Computed values

Al2B3N3P2 (I-4m2, tetragonal) by MS-B86bl → computed band gap 0.00 eV
half-Heusler BiMgLi by DFT-r2SCAN → density 5.15 g cm⁻³, cohesion energy 2.22 eV/atom
fcc Cu(111)/trigonal CaCd2P2(0001) stack by r2SCAN+rVV10 (remark: this method failed a lab check: work of separation) → work of separation (WoS) 1.43 J/m²
GaTiSc2C (P4/mmm, tetragonal) by MACE-MPA-0 (machine-learned potential) → isotropic shear modulus μ (Hill approximation) 85.26 GPa, E_VRH 202.3 GPa, c11 208.0 GPa, c12 41.54 GPa, c13 55.43 GPa, c33 253.4 GPa
C2H10Ga2Ge4N2O12 (P-1) by r2SCAN+rVV10 shifted to the HSE06 gap → RI (long-wavelength limit) 1.67, high-frequency relative permittivity 2.79, n(589 nm) 1.69, double refraction at long wavelengths 0.019, optical birefringence at 589 nm 0.020, V-number 53
alpha-Cd3P2 (P42/nmc, tetragonal) by B3LYP → average volume per atom 25.4 Å^3/atom; vs lab value: Cd3P2 (Pn-3m): volume 22.25 Å³/atom (diffraction)
VW3P8 (Cm) by DFT-r2SCAN → shortest P–P distance 2.19 angstrom, NN V–P separation 2.41 angstrom, NN W–P separation 2.47 angstrom
ZrSr6O8 (Fm-3m, cubic) by DFT-r2SCAN → average volume per atom 17.4 Å^3/atom
CsHgZnF6 (Imma) by DFT-HSE06 → computed energy gap for one spin direction 4.76 eV
Pt3Ru4 (R-3m, rhombohedral) by DFT-r2SCAN → density 16.40 g cm⁻³, E_hull (compound itself excluded from the hull) 77 meV per atom, cohesion energy 5.97 eV/atom, density of states at the Fermi level 1.28 per eV per atom
cubic LaPt2(111)/face-centered cubic Pt(111) stack by r2SCAN+rVV10 → work of separation (WoS) 4.16 J/m², minimum atom–atom distance between film and substrate 2.57 angstrom, work function difference (LaPt2 minus Pt) -2.40 eV
Cu3PSe4 (I-42m, tetragonal) by HSE06 + SOC → intrinsic a-axis thermopower at 600 K -206 uV/K, intrinsic a-axis thermopower at 900 K -116 uV/K, intrinsic c-axis thermopower at 600 K 60 uV/K, intrinsic c-axis thermopower at 900 K 135 uV/K
Rb3Dy3PaS8 (R-3m) by r2SCAN+rVV10 → E_form -2.12 eV/atom
Sn3In4O12 (P1, triclinic), V_In, at (0, 0, 0), Wyckoff 1a by r2SCAN with HSE06 band edges → no. of unpaired electrons for defect charge +2 1, no. of unpaired electrons for defect charge +1 2, no. of unpaired electrons for defect charge 0 1, no. of unpaired electrons for defect charge -1 0.00, no. of unpaired electrons for defect charge -3 0.00
Mg2Ga2Se3S2 (P-3m1), at 600 K by r2SCAN+rVV10 → κL along a 5.4 W/(m K), lattice contribution to the b-axis thermal conductivity 5.4 W/(m K)
Ca3Mg4Rh4 (Immm) by DFT-r2SCAN → ρλ along the worst axis 29.6 ×10⁻¹⁶ Ω m²
AlScZn3O6 (R3m, rhombohedral) by DFT-r2SCAN → bulk-to-shear modulus ratio 2.90, longitudinal speed of sound 7.20 km s⁻¹, transverse wave speed cT 3.50 km s⁻¹, mean acoustic wave velocity 3.93 km s⁻¹, ΘD 524 K, minimum lattice thermal conductivity 1.6 W/(m K)
CaCs2P2O6 (R-3m, rhombohedral) by DFT-r2SCAN → m*_DOS (electrons) 0.77 m_0, conduction band effective density of states Nc at 300 K 1.7e+19 cm^-3, energy separation to the next conduction band 0.11 eV, effective mass of holes 1.6 m_0, effective hole mass for density of states calculations 1.8 m_0, 300 K effective density of valence-band states NV 5.9e+19 cm^-3
CoSbO4 (P2/c) by r2SCAN+U → bulk modulus 226 GPa
Co2Ba2As2N (P-1, triclinic) by DFT-r2SCAN → NN Co–N separation 1.77 angstrom, NN Co–As separation 2.36 angstrom, NN Ba–N separation 2.85 angstrom
Ag4Ge2S4TeSe (Cm, monoclinic), +2% biaxial (001) strain at constant perpendicular cell length by GW (G₀W₀@r2SCAN) → computed Eg (direct) 1.251 eV
beta-SrCN2, V_N by DFT-HSE06 → ε(0/1+) − Ev 3.79 eV, Ec − ε(0/1+) 0.59 eV
P21 HfZrO4(001) [ferroelectric hafnia (100)] on I4/mmm OsAl2(001) by r2SCAN+rVV10 with HSE06 band edges → valence band offset of HfZrO4 with respect to OsAl2 -3.29 eV, conduction band offset of HfZrO4 with respect to OsAl2 1.40 eV
TaIrCu4 (F-43m) by DFT-r2SCAN → D(E) averaged from about 0.2 eV below to about 0.2 eV above EF 0.204 states/eV per atom
PuRb2O2Br4 (C2/m, monoclinic) by r2SCAN+rVV10 → m*_DOS (electrons) 11 m_0, conduction band effective density of states Nc at 300 K 8.6e+20 cm^-3, spacing of the two lowest conduction bands in the spin channel of the CBM 0.10 eV, opposite-spin CB edge relative to the overall CB minimum 0.31 eV, effective mass of holes 1.9 m_0, effective hole mass for density of states calculations 1.6 m_0
AlCr2 (I4/mmm, tetragonal) by DFT-r2SCAN → average on-site force constant of Cr 179 N/m, average on-site force constant of Al 154 N/m
TcCu2CsBr8 (C2/m, monoclinic) by r2SCAN+U+rVV10 → magnitude of the Cu quadrupole coupling constant 10.1 MHz, frequency of the uppermost Cu NQR line 5.75 MHz, principal component of the electric field gradient at the technetium site -1.89 ×10²¹ V/m², Tc-site field-gradient asymmetry parameter 0.82, magnitude of the Tc quadrupole coupling constant 5.88 MHz, frequency of the uppermost Tc NQR line 0.925 MHz
GaAs, (Mg_Ga–H_i) defect complex by DFT-HSE06 → association energy (positive = bound) for Mg_Ga^1- + H_i^1+ → (Mg_Ga-H_i)^0 0.62 eV, association energy (positive = bound) for Mg_Ga^1- + H_i^1- → (Mg_Ga-H_i)^2- -0.15 eV
TaMnIr2 (P4/mmm), spins up-up-down by OFR2 (remark: doubtful) → energy relative to the ferromagnetically initialized state 41.01 meV per Mn atom
ilmenite CdSnO3 (R-3) by DFT-r2SCAN → bulk modulus 152 GPa; vs lab value: CdSnO3 (phase not stated): bulk modulus 185 GPa
InSiTe3 (C2/m) by r2SCAN+rVV10 → C44 6.9 GPa, C55 6.3 GPa, C66 28.0 GPa, C15 2.4 GPa, C25 -2.3 GPa, C35 -0.1 GPa
AlAgMg (Pnma, orthorhombic) by DFT-r2SCAN → principal component of the electric field gradient at the aluminum site 0.81 ×10²¹ V/m², Al-site field-gradient asymmetry parameter 0.92, magnitude of the Al quadrupole coupling constant 2.88 MHz, frequency of the uppermost Al NQR line 0.771 MHz